Calculated properties

compound; space group; system; functional; result; experiment
CrSnIrO6; P42nm; -; r2SCAN+U; "F_vib including zero-point energy at 50 K 76 meV/atom; F_vib including zero-point energy at 100 K 75 meV/atom; F_vib including zero-point energy at 200 K 69 meV/atom; F_vib including zero-point energy at 298 K 56 meV/atom; F_vib including zero-point energy at 600 K -18 meV/atom; F_vib including zero-point energy at 1000 K -171 meV/atom"; -
Cd4HgSeTe4; Cm; (010) surface, 9.1 Å film; HISS; computed energy band gap 2.18 eV; -
Co2Ni3Cu; P4/mmm; -; r2SCAN meta-GGA; "absorption cross section per unit volume of a small sphere in water from 400 to 700 nm 14 μm²/μm³; absorption cross section per unit volume of a small sphere in water from 700 to 1350 nm 3.5 μm²/μm³"; -
monoclinic Cu(IO3)2·2H2O; P2_1/c, no. 14; -; r2SCAN+rVV10; "highest spin moment in any atom-centred sphere 0.72 μ_B; mean spin splitting ⟨ΔEs⟩ of the filled bands (topmost 1 eV) 0.023 eV; average spin splitting within 1 eV above the conduction band minimum 0.013 eV"; -
monoclinic CsCrH4; C2/m, no. 12; -; r2SCAN meta-GGA; "principal EFG component Vzz at the Cs site 4.90 ×10²¹ V/m²; quadrupole asymmetry parameter for cesium 0.58; magnitude of the Cs quadrupole coupling constant 0.407 MHz; highest nuclear quadrupole resonance frequency of cesium 0.084 MHz; principal EFG component Vzz at the Cr site -2.39 ×10²¹ V/m²; quadrupole asymmetry parameter for chromium 0.95"; -
trigonal SrCa2N2; P-3m1, no. 164; -; r2SCAN+rVV10; "shear modulus μ 34 GPa; Young's modulus 87 GPa"; -
C15H12N6OPbS2; P-1; -; r2SCAN+rVV10; energy separation between the two highest valence bands 0.02 eV; -
tetragonal Ag2HgSnS4; I-42m, no. 121; -; r2SCAN+rVV10; "Δa/a (%) per 1% ΔV/V 0.36; relative change in cell parameter c (%) for a relative volume change of 1% 0.28"; -
Sc2BiAs; P63/mmc; -; r2SCAN meta-GGA; "n(Sc 3d) per atom summed over filled states 1.8; occupied Sc 3d band center relative to the Fermi level -2.30 eV; n(Bi 6s) per atom summed over filled states 1.7; occupied Bi 6s band center relative to the Fermi level -10.79 eV; n(Bi 6p) per atom summed over filled states 3.9; occupied Bi 6p band center relative to the Fermi level -2.28 eV"; -
tetragonal Sc4MgPd3; P4/mmm, no. 123; -; r2SCAN meta-GGA; "mean Sc Bader volume 12.0 Å³; mean Mg Bader volume 9.2 Å³; mean Pd Bader volume 31.0 Å³"; -
monoclinic La2Zr2GeO9; C2/m, no. 12; -; r2SCAN meta-GGA; "a 17.63 Å; unit-cell parameter b 6.149 Å; unit-cell parameter c 7.851 Å"; -
orthorhombic TaPtSi; Pnma, no. 62; -; r2SCAN meta-GGA; ΘD (elastic) 317.7 K; Debye temperature = 318 K (polycrystal, calorimetric, low-temperature specific heat)
rhombohedral NaNdSe2; R-3m, no. 166; -; r2SCAN + spin-orbit coupling; "Sa (undoped, 900 K) -571 uV/K; intrinsic Scc(900 K) -328 uV/K"; -
hexagonal LiPF6·3H2O; P6_3mc, no. 186; -; r2SCAN+rVV10; net magnetic moment μ 0.00 μ_B/atom; -
hexagonal InN(11-20) deposited on rock-salt MgO(100); -; -; r2SCAN+rVV10; "work of separation per unit area 0.91 J m⁻²; shortest interatomic distance across the interface 2.23 Å; interfacial dipole 0.63 eV"; -
K6IBr3Cl2; C2/m; -; r2SCAN+rVV10 shifted to the HSE06 gap; "direct-transition absorption onset at α = 1 × 10⁴ cm⁻¹ 5.54 eV; computed E_onset − Eg 0.15 eV; direct-transition absorption onset at α = 10 × 10⁴ cm⁻¹ 6.53 eV; linear absorption coefficient (direct transitions, 589 nm) 0.00 per μm; ideal solar cell efficiency η (thickness L = 0.5 μm, direct absorption) 0.0 %"; -
Na4CaOs3O12; P3; -; r2SCAN meta-GGA; "calculated density 6.03 g/cm3; signed distance to the hull of all other phases (positive above) 20 meV/atom; cohesive energy 4.87 eV per atom"; -
BaAlSn; P63/mmc; -; r2SCAN meta-GGA; "dip position in the reflection spectrum 520 nm; dip reflectivity R_dip 39 %"; -
trigonal Cs3Sc3Te2Se4; P-3m1, no. 164; -; r2SCAN+rVV10; "calculated density 4.94 g/cm3; signed distance to the hull of all other phases (positive above) 20 meV/atom; cohesive energy 4.27 eV per atom"; -
KIr(PO4)2; C2/m; -; r2SCAN meta-GGA; net magnetic moment μ 0.00 μ_B/atom; -
orthorhombic Ti6SiC4; Cmcm, no. 63; -; r2SCAN meta-GGA; E_f -0.95 eV per atom; -
alpha-lead(II) oxide; -; vanadium-on-lead substitution; HSE06 hybrid DFT; "no-phonon line energy for electron trapping by the defect in charge state +2 1.49 eV; E_rel (e⁻ capture at q = +2) 0.74 eV; mean phonon energy of the q → q − 1 electron-capture transition with q = +2 75 meV; Huang–Rhys factor S (lower bound, electron capture, q = +2) 9.9; classical NMP barrier (e⁻ capture, initial charge state +2) 0.19 eV; PL peak position for radiative electron capture by the +2 charge state 0.75 eV"; -
C6H4N10S2Zn; C2/c; -; HSE06 hybrid DFT; "computed minimum direct energy gap 2.55 eV; computed electronic band gap Eg with SOC included 2.40 eV"; -
trigonal praseodymium oxysulfide; P-3m1, no. 164; +1% equibiaxial strain in (11-20); DFT (PBEsol); "a 3.906 Å; unit-cell parameter c 6.747 Å; calculated density 6.502 g/cm3; mean nearest-neighbour (NN) spacing 2.442 Å; minimum first-shell coordination distance d_min of Pr 2.319 Å; d_max from Pr to its first coordination shell 2.357 Å"; unstrained Pr2O2S (P-3m1): a = 3.968, c = 6.786 Å (powder, XRD pattern fitting), density = 6.21 g/cm³ (293 K)
Ti2Ni3; Cmcm; -; r2SCAN meta-GGA; mean atomic volume 12.6 Å3/atom; -
tetragonal LaFeRuGe2; I-4m2, no. 119; -; r2SCAN + spin-orbit coupling; "magnetocrystalline anisotropy energy per unit volume -0.81 MJ/m³; MCA energy -0.47 meV per magnetic atom"; -
trigonal Pt2NiIrAl6; P3m1, no. 156; -; PBEsol+DMFT; computed energy band gap 0.00 eV; -
GeH3Cl; Cmc21; -; HSE06+D3; lowest zone-center optical phonon frequency (negative if imaginary) 44.93 cm⁻¹; -
tetragonal MgSc3Ag2; P4/mmm, no. 123; -; PET-MAD-S 1.6 (machine-learned potential); "G_VRH 30.12 GPa; E_Hill 78.03 GPa; single-crystal elastic constant C11 88.26 GPa; single-crystal elastic constant C12 56.23 GPa; single-crystal elastic constant C13 51.21 GPa; single-crystal elastic constant C33 79.46 GPa"; -
trigonal CaSn2S3; P-3m1, no. 164; -; OFR2; computed energy band gap 0.48 eV; -
monoclinic KTaVO5; C2/c, no. 15; -; r2SCAN+U; "convex hull distance ΔE_hull 67 meV/atom; calculated density 5.18 g/cm3; E_form (SOC) -2.748 eV per atom"; -
Mg2Ni5ZnB2; P4/mbm; -; r2SCAN meta-GGA; "orbital-resolved DOS at EF for Ni 3d (eV⁻¹ per Ni atom) 0.50; orbital-resolved DOS at EF for Zn 3d (eV⁻¹ per Zn atom) 0.008; orbital-resolved DOS at EF for B 2p (eV⁻¹ per B atom) 0.27"; -